Simulation summary

* B2C4La (Cc, monoclinic): a learned potential, quasi-harmonic to first order, on a structure that the potential relaxed and DFT didn't direction-averaged linear CTE at 300 K (MLIP) 2.7 ×10⁻⁶ K⁻¹, mean linear thermal expansion coefficient from 300 to 1000 K predicted by a machine-learning potential 3.9 ×10⁻⁶ K⁻¹, Grüneisen γ (300 K, ML potential) 0.66, MLIP-predicted isochoric thermal pressure coefficient at 300 K 1.08 MPa/K
* LaMnSnH (P4/nmm): r2SCAN+rVV10 V/N 19.7 Å3/atom
* BaFe2NaO6 (P4/mmm, tetragonal): r2SCAN meta-GGA largest site-resolved magnetic moment 2.91 μ_B, μ0M 0.81 T, magnitude of the spin polarization at the Fermi level 46 %, energy by which FM order is favored over the best competing order 63 meV per magnetic atom
* bismuth oxyselenide (I4/mmm, tetragonal), biaxially strained by +1.5% in the (001) plane: r2SCAN meta-GGA harmonic mean of the directional hole effective masses 0.522 m_e; vs measured: unstrained Bi2O2Se (I4/mmm): hole mass 0.3 m_e (single crystal, transverse, ARPES)
* BaS3Sb (P2_1/c, monoclinic): HSE06 hybrid DFT calculated band-gap energy 2.78 eV
* Ag2GaSe2I (Cc): r2SCAN+rVV10 effective hole mass mh* along the direction of largest mass 2.73 m_e, vertical energy spacing from the valence band edge to the next band below 0.11 eV, minimum interband spacing to the next-higher band over near-edge electron states 1.13 eV, smallest energy separation to the next band among states near the valence band maximum 0.04 eV
* ZnSiN2 (R-3m), -1.6% biaxial strain in the (0001) plane: DFT (PBEsol) V/N 8.3 Å3/atom
* Ga2Ni (Fm-3m, cubic): DFT (PBE) net magnetic moment μ 0.00 μ_B/atom